Simulation summary

Formula	Space group	Case	Functional	Remark	Result
Cd3 Mg1	I4/mmm, #139	fixed MgAg3 cell	DFT-PBEsol	-	room-temperature resistivity 3 uOhm cm
Hf5 Mo1 Zn4	P4/mmm, #123	-	DFT (r2SCAN)	-	mean net atomic charge of Hf from Bader analysis 1.09 e; mean net atomic charge of Mo from Bader analysis -1.25 e; mean net atomic charge of Zn from Bader analysis -1.05 e
Cs1 I4 Na2 Tl1	P2/m, #10	-	r2SCAN+SOC	-	SOC-induced valence-band spin splitting 0.00 meV; valence-band spin-splitting constant 0.00 eV Å; CB spin splitting 0.00 meV; k-linear conduction-band spin-splitting coefficient 0.00 eV Å
Ag2 La2 O5	C2/m, #12	(100) plane strained biaxially by -4.5%, remaining dimensions unchanged	DFT (r2SCAN)	-	lowest optical phonon frequency at Γ (imaginary shown as negative) 57.22 cm⁻¹
Mg (10-10)/Dy2O3 (110) interface	-	-	r2SCAN+rVV10	this method failed a lab check: work of separation	work of separation W_sep 1.29 J m-2
O4 Si1 Sr2(1 1 0) surface	P2_1/m, #11	7.7 Å thick film	r2SCAN+D3(BJ)	-	surface ionization energy 3.9 eV
TaNiPtCu	I-4m2	-	DFT (r2SCAN)	-	η of the EFG at Ta 0.00; electric field gradient Vzz at Ni -3.69 ×10²¹ V/m²; η of the EFG at Ni 0.00
As1 P3 Pt2 Rb8	Cm, #8	-	MACE-MPA-0 (machine-learned potential)	-	incompressibility 15 GPa
Ba5Sr4Mg	P4/mmm	-	SevenNet-l3i5 (machine-learned potential)	-	arithmetic mean of the Voigt and Reuss shear moduli 5.57 GPa; Young's modulus E in the Hill approximation 14.45 GPa; stiffness matrix element C11 18.42 GPa; stiffness matrix element C12 4.82 GPa; stiffness matrix element C13 11.39 GPa; stiffness matrix element C33 17.29 GPa
O20 Sb1 V7	P1, #1	-	r2SCAN+rVV10	-	incompressibility 135 GPa
Pm-3m ScAl3(100) on P-4m2 HgCdTe2(001) [zincblende (100)]	-	-	r2SCAN+rVV10	this method failed a lab check: work of separation	work of separation W_sep 1.08 J m-2
FeNi	C2/m	(001) surface, ending in Fe over Ni	DFT (r2SCAN)	-	azimuthally averaged tensile surface stress 1.2 N/m
KCoUSe3	Cmcm	-	r2SCAN+rVV10 shifted to the HSE06 gap	-	theoretical absorption edge offset above Eg 0.11 eV; direct optical absorption onset E_onset at 10 μm⁻¹ 1.94 eV; limiting efficiency of a 0.5-micrometre-thick solar cell based on the direct absorption spectrum 25.1 %
Ca3 Mg3 O12 Te2	Ia-3d, #230	-	a hybrid's calculation of manganese's light (HSE06 ΔSCF on r2SCAN+U's structure, scaled to measurement)	-	photon energy of Mn(II) emission 2.22 eV
O8 Sn1 V3	Cm, #8	-	r2SCAN+U and HSE06	signs depend on the cell's orientation	piezoelectric stress coefficient e31 -0.48 C/m2; piezoelectric stress coefficient e32 -0.73 C/m2; piezoelectric stress coefficient e33 -0.80 C/m2; piezoelectric stress coefficient e35 0.01 C/m2
Ba5 O9 Pt2	P321, #150	at T = 300 K	DFT (r2SCAN)	-	κL along a 1.5 W/mK; lattice thermal conductivity κl in the b direction 1.5 W/mK; lattice thermal conductivity along the c axis 2.2 W/mK